{"compound": "SrAg2S2", "space_group": "P-3m1", "method": "DFT-PBEsol", "S(298.15 K) [J/(mol K)]": 199.85}
{"compound": "BaCa2As2", "space_group": "#164", "method": "DFT-r2SCAN", "S(298.15 K) [J/(mol K)]": 193.65}
{"compound": "NbNi2", "space_group": "#139", "method": "DFT-PBEsol", "S(298.15 K) [J/(mol K)]": 95.91}
{"compound": "TaZrB4", "space_group": "#191", "method": "DFT-PBEsol", "S(298.15 K) [J/(mol K)]": 80.46}
{"compound": "Sc2PSe", "space_group": "#123", "method": "PET-OMAD-S (machine-learned potential)", "S(298.15 K) [J/(mol K)]": 108.76}
{"compound": "CsBr", "space_group": "#194", "system": "initially P63/mmc", "method": "DFT-r2SCAN", "S(298.15 K) [J/(mol K)]": 116.22, "measured": "CsBr (Pm-3m): standard entropy 113.05 J/(mol K) (298 K)"}
{"compound": "CaZn2As2", "space_group": "#164", "method": "DFT-PBEsol", "S(298.15 K) [J/(mol K)]": 177.70}
{"compound": "CaMg2Sb2", "space_group": "#164", "method": "DFT-PBEsol", "S(298.15 K) [J/(mol K)]": 179.40}
{"compound": "Zn2STe", "space_group": "#156", "method": "DFT-PBEsol", "S(298.15 K) [J/(mol K)]": 144.28}
{"compound": "HfZrB4", "space_group": "P6/mmm", "method": "DFT-r2SCAN", "S(298.15 K) [J/(mol K)]": 77.64}
{"compound": "D022 TiAl3", "space_group": "I4/mmm", "method": "DFT-PBEsol", "S(298.15 K) [J/(mol K)]": 89.44, "measured": "standard entropy 92.4 J/(mol K) (powder, 298.15 K, adiabatic calorimetry)"}
{"compound": "GaAl2Sb3", "space_group": "#156", "method": "DFT-PBEsol", "S(298.15 K) [J/(mol K)]": 211.32}